Calculated properties

At the r²SCAN with HSE06 band edges level, an interstitial C atom (C_i) in cubic Y2O3 shows a zero phonon line (hole capture at charge +1) of 3.00 eV, a relaxation energy (hole capture at charge +1) of 1.28 eV, a mean phonon energy (hole capture at charge +1) of 85 meV, a lower bound on the Huang Rhys factor (hole capture at charge +1) of 15.1, a classical barrier to nonradiative capture (hole capture at charge +1) of 0.58 eV and an emission peak if radiative (hole capture at charge +1) of 1.73 eV. At the r²SCAN level, ZnIr2S4 [Fd-3m] shows an electronic permittivity of 10.5, an ionic permittivity of 1.15, a refractive index of 3.24, a birefringence of 0.000, a reflectance below the gap of 0.279 and an electronic polarisability of 22.7 Å³ per formula unit. According to r²SCAN, La4Al13 [C2/m] has a width of hyperbolic range of 0.00 eV and a mean interband ε2 from 800 to 2500 nm of 54. According to r²SCAN, Y6Pd2S [P21/c] has a mean Bader charge (Y) of 1.19 e, a mean Bader charge (Pd) of -2.69 e and a mean Bader charge (S) of -1.75 e. According to DD-RSH-CAM, Sr vacancy in Ba3Sr3Sb2N2 [P63/mmc] (remark: further charges may be stable) has a transition level above valence band (+1/-2) of 0.25 eV and a transition level below conduction band (+1/-2) of 1.18 eV. According to r²SCAN, Rb2NaGdF6 [Fm-3m] has an electrons per atom (filled shells, F 2p) of 5.7 and a band centre from the valence band top (filled shells, F 2p) of -1.58 eV. According to rev-vdW-DF2, HgBr2 [Cmc2_1] (at 3 GPa) has a volume of 27 Å³ per atom. Experiment gives HgBr2 (Cmc21) at ambient pressure a volume of 32.73 Å³/atom (diffraction). At the r²SCAN level, ScPdCuZn [F-43m] shows an interband ε2 (0.5 eV) of 100, an interband ε2 (0.75 eV) of 50, an interband ε2 (1 eV) of 27, an interband ε2 (1.25 eV) of 12, an interband ε2 (1.5 eV) of 6.2 and an interband ε2 (2 eV) of 3.0. According to r²SCAN+rVV10, La2YScSe6 [P21/c] (at 600 K) has a lattice thermal conductivity within one 100 nm grain (a) of 0.64 W/(m K), a lattice thermal conductivity within one 100 nm grain (b) of 0.85 W/(m K) and a lattice thermal conductivity within one 100 nm grain (c) of 0.75 W/(m K). At the r²SCAN level, Ni9Al2Sn [P4/mmm] shows a states at the Fermi level of 0.59 per eV per atom. At the r²SCAN+rVV10 level, Ga28Ge8Se44Si20 glass (remark: a learned potential made the glass; this method failed its lab check; its conductivities tend to be low) shows a Allen-Feldman thermal conductivity at 300 K of 0.244 W/(m K) and a thermal diffusivity at 300 K of 0.160 mm²/s. At the HSE level, a substitutional Li impurity at the Ca site (Li_Ca) in Ca4TiN4 [P-1] (site 2i at 0.26 0.77 0.52) (remark: further charges may be stable) shows a transition level above valence band (+1/-1) of 0.43 eV and a transition level below conduction band (+1/-1) of 2.05 eV. According to r²SCAN+rVV10, NaAc3S4 [Pm-3m] has a volume of 27 Å³ per atom. At the r²SCAN level, Sr2Pd4Zn3Ge [P-4m2] shows a states at the Fermi level per eV per atom of its element (Sr 4d) of 0.58, a states at the Fermi level per eV per atom of its element (Pd 4d) of 0.24, a states at the Fermi level per eV per atom of its element (Zn 3d) of 0.007, a states at the Fermi level per eV per atom of its element (Ge 4s) of 0.035 and a states at the Fermi level per eV per atom of its element (Ge 4p) of 0.95. According to MACE-MPA-0 (machine-learned potential), CaRuNiGa2 [I-4m2] has a shear modulus (Hill average) of 27.46 GPa, a Young's modulus (Hill average) of 72.93 GPa, an elastic constant C11 of 102.2 GPa, an elastic constant C12 of 43.05 GPa, an elastic constant C13 of 62.29 GPa and an elastic constant C33 of 98.45 GPa. At the r²SCAN+D3(BJ) level, a neutral S-site vacancy (v_S) (site 4 of 7) in W3VS7Te [P3m1] (36-atom cell) shows a mean outward shift of the defect site's first shell of neighbours of -0.026 Å and a largest shift of a host atom of 0.037 Å. According to HSE06 + spin-orbit coupling, electrons in ZnC4N2H4I2 [P21/m] has a Seebeck coefficient at 900 K (doping 1e+18 per cm³) of -753 μV/K, a Seebeck coefficient at 900 K (doping 1e+19 per cm³) of -554 μV/K, a Seebeck coefficient at 900 K (doping 1e+20 per cm³) of -355 μV/K and a Seebeck coefficient at 900 K (doping 1e+21 per cm³) of -153 μV/K. At the GGA-PBEsol level, ordered Cd0.6Hg0.4Te [I-4m2] shows a lowest optical phonon at the zone centre (negative if imaginary) of 20.76 cm⁻¹. At the r²SCAN level, GdYbCd2 [Fm-3m] shows a volume of 26 Å³ per atom. At the r²SCAN level, Ca4Hf4O11(010) surface [Pm] (outermost layer 2 O, subsurface 2 Hf, 2 O and Ca2O2, from the bulk band edges) shows a surface electron affinity of 1.6 eV. At the HSE level, Na3PuTi2Te6 [C2/m] shows a computed band gap of 0.9 eV. According to r²SCAN, TiP-type HfP(10-11) surface (outermost layer Hf, subsurface P and, on the other side, outermost layer P, subsurface Hf and P) has a mean surface energy of 1.66 J/m² and a mean tensile surface stress averaged over directions of 1.0 N/m. At the r²SCAN level, Mg4B6O12Se [I-43m] shows a field gradient Vzz (Mg) of 0.24 ×10²¹ V/m², a field gradient's asymmetry (Mg) of 0.00, a quadrupole coupling size (Mg) of 1.16 MHz, a highest NQR line (Mg) of 0.347 MHz, a field gradient Vzz (B) of -0.135 ×10²¹ V/m² and a field gradient's asymmetry (B) of 0.00. At the r²SCAN level, GeTa(PO4)3 [R3c] shows a volume of 13 Å³ per atom. According to r²SCAN, OsGa2 [Fddd] has an electron mass (along c) of 1.1 m_e, an electron mass (along b) of 1.4 m_e and an electron mass (along a) of 1.5 m_e. At the r²SCAN level, Ti2PdPt [Cmmm] shows a shear modulus of 78.9 GPa, a Young's modulus of 208 GPa, a Poisson ratio of 0.32, a density of 10.7 g/cm³, a hydrostatic bulk modulus of 187 GPa and a universal anisotropy index of 0.92. According to r²SCAN + spin-orbit coupling, electrons in CdIn2Se4 [I-42m] has a Seebeck coefficient at 900 K (doping 1e+18 per cm³) of -393 μV/K, a Seebeck coefficient at 900 K (doping 1e+19 per cm³) of -206 μV/K and a Seebeck coefficient at 900 K (doping 1e+20 per cm³) of -79 μV/K. According to r²SCAN, stannite-type CuZn2GaS4 (at 300 K) has a cubic forces at classical thermal displacements percent of harmonic of 20, a four phonon percent of heat carrying phonons scattering of 15 and a tunnelling percent of conductivity of 1. According to r²SCAN with HSE06 band edges, P on Si's site in sillimanite (Al2SiO5) [Pnma] (in the growth that favours it most) has a formation energy with Fermi level in mid gap of 0.34 eV. According to a dielectric-dependent hybrid + spin-orbit coupling, the junction between PbHfxTi1−xO3 (x = 0.5) and CaZrxHf1−xO3 (x = 0.75), (001) orientation, at the in-plane lattice constant of PbHf0.5Ti0.5O3 has a hole barrier from the first layer into the second of 1.290 eV, a computed first layer's gap of 3.279 eV and a computed second layer's gap of 6.223 eV. According to r²SCAN + spin-orbit coupling, electrons in Ba5P2O2 [Ima2] has a highest power factor over relaxation time (with a coefficient of at least 100 microvolt per K, 300 K) of 2.5 ×10¹⁰ W/(m K² s) and a highest power factor over relaxation time (with a coefficient of at least 100 microvolt per K, 600 K) of 12 ×10¹⁰ W/(m K² s). At the r²SCAN+DMFT at 600 K with a fixed double counting level, MnFeNi2B2 [P-42m] (double counting: fixed, bands: r2scan, kelvin: 600) shows a magnetic ions' share of the states at the poorer edge of the gap by DMFT, taken as 0 if there is no gap or a wide band sets it of 0.00 %.